According to r2SCAN meta-GGA, GaMn2Ti [#225] (+1.2% biaxial strain parallel to (001)) (remark: doubtful) has a magnetic moment of 1.2 μB per atom.
According to r2SCAN meta-GGA, Pd6Au2Bi [C2/m] has a perceptual lightness L* of 84, a CIELAB red-green coordinate a* of 0.00, a yellowness (b*) of 6 and a chroma (C*ab) of 6.
According to r2SCAN meta-GGA, NiP2Y [#129] has a formation energy of -1.1 eV per atom.
At the r2SCAN meta-GGA level, Ir2Si2Sr [#139] shows a formation energy of -1.0 eV per atom.
Measurements on P2Zn (P41212) find a thermal conductivity of 14 W/(m K) (single crystal, 300 K). At the r2SCAN meta-GGA level, beta-P2Zn (absolute temperature 300 K) shows a κL along a of 18 W m-1 K-1, a b-axis lattice thermal conductivity of 17 W m-1 K-1 and a c-axis lattice thermal conductivity of 20 W m-1 K-1.
According to r2SCAN meta-GGA, Na2Li2Zn2Se3S [Cm] has a hole eff. mass (directional harmonic avg.) of 0.652 m₀, a Voigt–Reuss–Hill shear modulus of 22.69 GPa, a Hill Young's modulus EH of 56.87 GPa, a maximum zone-centre phonon frequency ω_max of the modelled cell of 433.8 cm^-1, a mixing enthalpy with respect to P3m1 NaLiZnSe2 and P3m1 NaLiZnS2 of 16.85 meV atom⁻¹ and a VRH Poisson's ratio of 0.253.
According to r²SCAN+rVV10, K2P2S7V [#12] has a spacing between the uppermost valence band and the next one of like spin of 0.18 eV.
According to r²SCAN+U, the (0001) surface of MnSb2O6 [P-31m] (ending in half a plane of Mn over 3 O) has a surface formation energy of 0.7 J m⁻².
At the r²SCAN+U level, Fe2Li2Mo3O12 [#60] shows an average spin moment ms per Fe site including the moments it induces of 4 μB.
According to r²SCAN+rVV10, BaMgS2 [P21/c] has a hole mass 2° off the c-axis of 0.29 m₀, a hole effective mass at 2° from the a* axis of 3.9 m₀ and a mh* along b of 8.4 m₀.
At the r2SCAN meta-GGA level, TaO2Br [P4/mmm] shows a bulk elastic modulus of 48 GPa.
At the HSE06 hybrid DFT level, CrGa3 [P42/mnm] shows a theoretical widest DOS gap near the Fermi level EF of 0.563 eV and a theoretical HOMO-LUMO energy gap ΔEHL of 0.563 eV.
According to r²SCAN+rVV10 with HSE06 band edges, La on Sr's site in SrCa2Te3 [Immm] (in the growth that favours it most) (remark: further charges may be stable) has a formation energy with the Fermi level at midgap of -0.56 eV.
According to r²SCAN+rVV10, Cs5AgO2Se [P4/mmm] has a conduction-band effective mass parallel to the ab plane of 1.1 m₀ and an effective electron mass in the c direction of 1.3 m₀.
According to r2SCAN meta-GGA, BaCrLa2N4 [#63] has a D(EF) of 0.17 per eV per atom.
According to PET-OMat-S (machine-learned potential), As2Ga2In5Sb5 [#160] has a lowest zone-center optical phonon frequency (negative if imaginary) of 20.53 cm^-1.
According to HSE06 hybrid DFT, H2LiNa [#166] has a theoretical Eg^dir of 5.22 eV and a theoretical band gap in the presence of spin-orbit coupling of 5.15 eV.
According to r²SCAN+rVV10, P-3m1 Hf2N2S(01-11) on P42/nmc ZrO2(001), fit 2 has an ideal work of separation (W_sep) of 2.07 J m⁻², a shortest distance across the interface of 2.12 angstrom and a dipole-induced potential shift at the interface of -0.0698 eV.
According to r²SCAN+rVV10, the (110) surface of Te2SeO7 [Pmn21] (ending in O over O and O, from the bulk band edges) has a surface ionization potential of 7.6 eV.
At the r²SCAN+U and HSE06 level, Sr4CoO6 [R-3c] shows a highest polar LO phonon frequency of 564 cm^-1.
At the LDA (VWN) level, AsNbSb2Ta2 [#38] shows a density of electronic states g(E) within roughly 0.2 eV on either side of the Fermi level of 0.207 states/eV per atom.
According to r2SCAN meta-GGA, ScBr2I [C2/m] has a theoretical bandgap of 2.9 eV.
According to r2SCAN meta-GGA, MgNb2S4 [#58] (absolute temperature 300 K) has a median speed of heat-carrying phonons along the lowest-κ direction of 2.1 km/s and a median relaxation time τ of the heat carriers in the most thermally resistive direction of 20 ps.
When Ge (Fd-3m) is measured, the C11 is 129.2 GPa (single crystal, 273 K, high purity), the C12 is 48 GPa (diamond) and the C44 is 67.3 GPa (single crystal, 298 K). At the r2SCAN meta-GGA level, diamond-cubic Ge shows a stiffness coefficient c11 of 126 GPa, a stiffness coefficient c12 of 44.1 GPa and a stiffness coefficient c44 of 67.3 GPa.
According to DFT (PBEsol), Lu4O9Sr3 [#155] has an average electron effective mass of 0.41 m₀.
At the r²SCAN+U level, LiNiO10Si4 [#13] shows a formation energy of -2.7 eV per atom.
According to r2SCAN meta-GGA, La4RhZn [#216] (remark: metallic, and in good metals electrons carry most of the heat) has a K/G of 2.92, a vl of 3.15 km/s, a shear wave velocity of 1.53 km/s, a mean acoustic wave velocity of 1.71 km/s, a θD of 166 K and a theoretical minimum κL of 0.36 W m-1 K-1.
At the r²SCAN+U level, BaBe2CuF8 [#12] shows a magnetic polarization J of 0.073 T.
At the r2SCAN meta-GGA level, BaCr2MgO8 [#164] shows an average electron effective mass of 5.80 m₀.
At the r2SCAN meta-GGA level, Ca4RhAg [P4/mmm] shows a worst-axis resistivity scaling figure of merit ρ0 × λ of 31.8 ×10⁻¹⁶ Ω m².
At the r2SCAN meta-GGA level, FNZr [#14] (absolute temperature 600 K) shows a κ_lat of 4.0 W m-1 K-1, a κL (isotopically pure) of 4.0 W m-1 K-1, a phonon thermal conductivity for a grain size of 100 nm of 3.7 W m-1 K-1, a lattice thermal diffusivity αL of 1.3 mm²/s, a heat capacity at constant volume (Cv) of 3.04 MJ/(m³ K) and a heat-capacity-weighted anharmonic phonon linewidth as a percentage of frequency of 4.9.
At the DFT (PBEsol) level, C2SSc4Zn [#187] shows a lowest zone-center optical phonon frequency (negative if imaginary) of 74.22 cm^-1.